DFT results

Compound	Symmetry	Case	Functional	Remark	Result	lab value
fluorite-type PtSn₂	-	-1% isotropic strain within the (111) plane	HSE06 hybrid DFT	-	lowest zone-centre optic mode frequency (negative when imaginary) 126.5 cm-1	-
YAgO	P4/nmm	on the lattice of LaAgO	HSE06 hybrid DFT	-	lowest zone-centre optic mode frequency (negative when imaginary) 17.80 cm-1	-
VZrS3Te	P3m1	on the lattice of HfZrS3Te	r2SCAN+D3(BJ)	-	lowest zone-centre optic mode frequency (negative when imaginary) 19.82 cm-1	-
CaYIr₄	F-43m	+2% isotropic strain within the (001) plane	PET-OMat-S (machine-learned potential)	-	lowest zone-centre optic mode frequency (negative when imaginary) 37.52 cm-1	-
Hf2ZrS6	Cm	-	r2SCAN meta-GGA	-	lowest zone-centre optic mode frequency (negative when imaginary) 59.79 cm-1; direction-averaged optical dielectric constant 8.662; directionally averaged long-wavelength refractive index 2.943	-
Sc4SiSe3	I4/mmm	+2% uniaxial strain along [100]	PET-OMAD-S (machine-learned potential)	-	lowest zone-centre optic mode frequency (negative when imaginary) 89.04 cm-1	-
W2IrNiCu2Al2	P-4m2	-	PET-OMat-S (machine-learned potential)	doubtful: it relaxed to a cell whose proportions differ from the given one's by over 8%	lowest zone-centre optic mode frequency (negative when imaginary) 45.78 cm-1	-
In₄P₂AsSb	P3m1	-1% isotropic strain within the (0001) plane	vdW-DF2	-	lowest zone-centre optic mode frequency (negative when imaginary) 29.14 cm-1	-
beta-trisilicon tetranitride	-	+0.5% isotropic strain within the (0001) plane	r2SCAN meta-GGA	-	lowest zone-centre optic mode frequency (negative when imaginary) 188.2 cm-1; average κL at 300 K 200.8 W/mK; κL perpendicular to c at 300 K 140.8 W/mK; lattice thermal conductivity κL along c at 300 K 320.8 W/mK; average lattice thermal conductivity of the isotopically pure crystal at 300 K 211.5 W/mK	unstrained Si3N4 (P63/m): thermal conductivity = 30 W/(m K) (ceramic, hot-pressed, average of commercial grades), thermal conductivity = 69 W/(m K) (in the basal plane, 300 K); unstrained Si3N4 (β, P63/m): thermal conductivity = 180 W/(m K) (single crystal, along c, single grain within a sintered ceramic, thermoreflectance microscopy)
In₆NP₄As	R3	-2% isotropic strain within the (0001) plane	GFN1-xTB (tight binding)	-	lowest zone-centre optic mode frequency (negative when imaginary) 38.87 cm-1	-
RbAcSeTe	R3m	on the lattice of KAcSeTe	r2SCAN meta-GGA	-	lowest zone-centre optic mode frequency (negative when imaginary) 71.07 cm-1; direction-averaged optical dielectric constant 4.936; directionally averaged long-wavelength refractive index 2.222; optical birefringence (extraordinary minus ordinary) -0.255	-
MoAl₄	I4/m	-	GGA-PBEsol	-	lowest zone-centre optic mode frequency (negative when imaginary) 200.4 cm-1	-